DFT results

compound & symmetry & system & method & remark & result \\
\hline
Dy1 In2 Ni1 & Cmcm, orthorhombic & - & r2SCAN & - & 400–700 nm absorption cross section per volume of a sphere in water in the small-particle limit 15 μm²/μm³; 700–1350 nm absorption cross section per volume of a sphere in water in the small-particle limit 5.2 μm²/μm³ \\
Cs2 I4 Te1 & I4/mmm, tetragonal & (101)-oriented surface, 6.4 Å film & WC & doubtful: it includes the strain energy of another functional's geometry & surface energy γ 0.07 J/m2 \\
HfPd6Au2 & P42/mnm & - & r2SCAN & - & ρλ product along the least favorable axis 20.6 ×10⁻¹⁶ Ω m² \\
barium hexafluoroarsenate (Ba(AsF6)2) & P1, triclinic & electron transport & r²SCAN + spin-orbit coupling & - & peak τ-scaled power factor σS²/τ at room temperature 3.9 ×10¹⁰ W/(m K² s); peak τ-scaled power factor σS²/τ at 600 K 9.8 ×10¹⁰ W/(m K² s); peak τ-scaled power factor σS²/τ at 900 K 15 ×10¹⁰ W/(m K² s) \\
calcium nitride fluoride (Ca2NF) & Fd-3m, cubic & - & r2SCAN & - & per-axis rms displacement of Ca atoms from equilibrium at 0 K 0.047 Å; per-axis rms displacement of N atoms from equilibrium at 0 K 0.058 Å; per-axis rms displacement of F atoms from equilibrium at 0 K 0.073 Å \\
Cs7Ca2H11 & I4/mmm & - & an estimate of Ce³⁺'s light (r²SCAN+U ΔSCF and a learned potential's force constants, scaled to measurement) & - & est. Ce(III) 5d-to-4f transition energy in emission 2.01 eV \\
ZrNiGe & Pnma & - & HSE06 + spin-orbit coupling & - & 300 K conductivity-to-relaxation-time ratio (undoped) 31 ×10¹⁸ per Ω m s; 600 K conductivity-to-relaxation-time ratio (undoped) 32 ×10¹⁸ per Ω m s; 900 K conductivity-to-relaxation-time ratio (undoped) 37 ×10¹⁸ per Ω m s \\
Ca2GaIrO6 & P21/c & - & r2SCAN & - & elastic constant C44 102 GPa; elastic constant C55 71.0 GPa; elastic constant C66 77.3 GPa; elastic constant C15 -10.6 GPa; elastic constant C25 -5.3 GPa; elastic constant C35 9.7 GPa \\